scottyite (BaCu2O7Si2)
functional: r2SCAN+U
largest spin moment within a sphere: 0.70 μB
best other order less best altermagnet: -0.3 meV per magnetic atom
experimental value: ordered moment = 0.16 μB (for Cu, neutron diffraction)